First-principles data

Compound, Space group, System, Functional, Remark, Result, measured
wurtzite ZnO, -, "zinc diffusion via vacancies, 2- charge state", CCSD(T) embedded in RPA+, not checked against measurements, "migration barrier (one hop, over the shortest distance, 3.21 Å) 1.13 eV", -
Ag2HgIrF8 (silver mercury iridium fluoride), "P2/m, no. 10", -, r²SCAN, -, electron density of states mass 20 m_e; effective density of conduction states at 300 K 2.2e+21 per cm³; distance to the next conduction band of its spin 0.70 eV; hole mass 7.3 m_e; hole density of states mass 5.5 m_e; effective density of valence states at 300 K 3.2e+20 per cm³, -
MgSc2S4 (magnesium scandium sulfide), "Pnma, no. 62", -, r²SCAN, -, field gradient Vzz (Mg) -0.93 ×10²¹ V/m²; field gradient's asymmetry (Mg) 0.60; quadrupole coupling size (Mg) 4.48 MHz; highest NQR line (Mg) 1.27 MHz, -
CaPd6Sb (calcium palladium antimonide), "P4/mmm, no. 123", -, r²SCAN, -, states at the Fermi level 0.40 per eV per atom, -
ScAl2Si (scandium aluminum silicide), "I-4m2, no. 119", "V_{Al}^{0} (site 2 of 2), cell size N_atoms = 36", r²SCAN, -, density of states within about 0.4 eV of the Fermi level 0.398 states/eV per atom, -
(N2H6)(H2PO4)2, "P21/c, no. 14", -, r²SCAN+rVV10, -, volume 8.2 Å³/atom, volume = 8.64 Å³/atom (diffraction)
Li-Mg-Au-Cd compound Li2Mg3Au2Cd, "P-4m2, no. 115", -, r²SCAN, -, mean Bader charge (Li) 0.84 e; mean Bader charge (Mg) 1.48 e; mean Bader charge (Au) -2.90 e; mean Bader charge (Cd) -0.34 e, -
Ba2HfSe4 (barium hafnium selenide), "I4/mmm, no. 139", -, HSE06 with spin–orbit coupling, -, undoped conductivity over relaxation time (600 K) 0.00025 ×10¹⁸ per Ω m s; undoped conductivity over relaxation time (900 K) 0.017 ×10¹⁸ per Ω m s, -
La-Ir-Ga compound LaIr4Ga, "P6/mmm, no. 191", -, r²SCAN, -, colour CIELAB (L*) 79; colour CIELAB (a*) 7; colour CIELAB (b*) -4; colour CIELAB (C*) 8, -
ScTiCu4GaAl, "P4/mmm, no. 123", -, r²SCAN, -, mean Bader charge (Sc) 1.49 e; mean Bader charge (Ti) 1.35 e; mean Bader charge (Cu) -0.90 e; mean Bader charge (Ga) -0.13 e; mean Bader charge (Al) 0.91 e, -
Ti2WGe2, P4/mbm, -, r²SCAN, -, "electrons per atom (filled shells, Ge 4p) 3.0; band centre from the Fermi level (filled shells, Ge 4p) -4.02 eV", -
EuZn2As2 (europium zinc arsenide), "P-3m1, no. 164", -, r²SCAN, -, mean phonon frequency (Eu) 89 cm-1; mean phonon frequency (Zn) 128 cm-1; mean phonon frequency (As) 159 cm-1, -
Na3AlP2, Ibam, at 300 K, r²SCAN, -, median free path (heat carriers) 4.0 nm; median speed (heat carriers) 2.4 km/s; median lifetime (heat carriers) 1.9 ps, -
ZrNi5Si2 (zirconium nickel silicide), "Immm, no. 71", -, r²SCAN, -, width of hyperbolic range 0.00 eV; mean interband ε2 from 800 to 2500 nm 43, -
Au-In compound Au7In3, "P-3c1, no. 165", -, r²SCAN, -, states at the Fermi level 0.24 per eV per atom, -
CaGd4ON4, I4/m, -, r²SCAN, -, hole mass (in the ab plane) 1.8 m_e; hole mass (along c) 0.17 m_e, -
BiNbMo4O16 (bismuth niobium molybdenum oxide), "Pma2, no. 28", -, r²SCAN, -, density 5.22 g/cm³; cohesive energy 5.56 eV/atom, -
LaNiAs (lanthanum nickel arsenide), "I41md, no. 109", in the unit cell of LaPtAs, HSE06, -, calculated band gap 0.00 eV, -
ordered ZnS0.25Te0.75, "P1, no. 1", "V_{S}^{0}, 32-atom supercell, referenced to the pure elements", PET-MAD-S 1.6 (machine-learned potential), -, formation energy 3.79 eV, -
Co-Pt compound CoPt3, "Cmmm, no. 65", -, EAM (force field), without LO-TO splitting, highest zone-center phonon 214 cm-1, -
Au contact to CdSe(10-10), -, -, r²SCAN with HSE06 band edges, this method failed a lab check: a barrier's change between two contacts on one III–V crystal; this method failed a lab check: a barrier's change between two nitrides or other such compounds on Si or Ge, electron barrier 0.514 eV; hole barrier 0.901 eV, "Au on CdSe: Schottky barrier for electrons = 0.49 eV (300 K, vacuum cleaved, photoresponse)"
YAcUO6 (yttrium actinium uranium oxide), "P-31c, no. 163", -, r²SCAN, -, nearest neighbours (U–O) 2.09 Å; nearest neighbours (Y–O) 2.26 Å; nearest neighbours (Ac–O) 2.56 Å, -
Zr-Au-Al compound ZrAuAl2, "P4/mmm, no. 123", in the unit cell of ZrAuGa2, r²SCAN, -, "density of states within about 0.2 eV of the Fermi level 0.380 states/eV per atom; mean Fermi velocity 6.402 10⁵ m/s; Drude plasma energy (mean over directions) 5.185 eV; Drude plasma energy (in the basal plane) 4.978 eV; Drude plasma energy (along c) 5.575 eV; resistivity times mean free path, ρλ (mean over directions) 13.07 10⁻¹⁶ Ω m²", -
PbBiSc5Ti11O32, "Cm, no. 8", -, r²SCAN, -, density 4.42 g/cm³; cohesive energy 6.60 eV/atom, -
HfZrSe2S2(10-14) surface, "P3m1, no. 156", -, r²SCAN+rVV10, -, surface energy 0.62 J/m2, -
NbV2Ge6 (niobium vanadium germanide), "C222, no. 21", -1.5% equibiaxial strain in (010), OFR2, -, density of states within about 0.2 eV of the Fermi level 0.518 states/eV per atom, -
K3ReC4N4O2, "P-1, no. 2", "V_{O}^{0}, cell size N_atoms = 28", r²SCAN, -, net spin moment of the cell 2 μB, -
Ag3Cd2RuO6 (silver cadmium ruthenium oxide), "C2/m, no. 12", -, r²SCAN, -, hole mass (along b) 2.0 m_e; hole mass (at 18° from [10−1]) 2.3 m_e; hole mass (at 10° from [101]) 2.6 m_e, -
Zr2Ir2Sn, P4/mbm, -, r²SCAN, -, "electrons per atom (filled shells, Sn 5p) 2.8; band centre from the Fermi level (filled shells, Sn 5p) -3.37 eV", -
W-Ru compound W3Ru, "Immm, no. 71", -, r²SCAN, without LO-TO splitting, highest zone-center phonon 213 cm-1, -
La2VPt3Si4 (lanthanum vanadium platinum silicide), "P-4m2, no. 115", -, r²SCAN, -, states at the Fermi level per eV per atom of its element (La 5d) 0.29; states at the Fermi level per eV per atom of its element (La 4f) 0.037; states at the Fermi level per eV per atom of its element (V 3d) 0.49; states at the Fermi level per eV per atom of its element (Pt 5d) 0.089; states at the Fermi level per eV per atom of its element (Si 3p) 0.15, -
SrGeTeO6, P312, -, r²SCAN, -, shear modulus 56 GPa; Young's modulus 144 GPa, -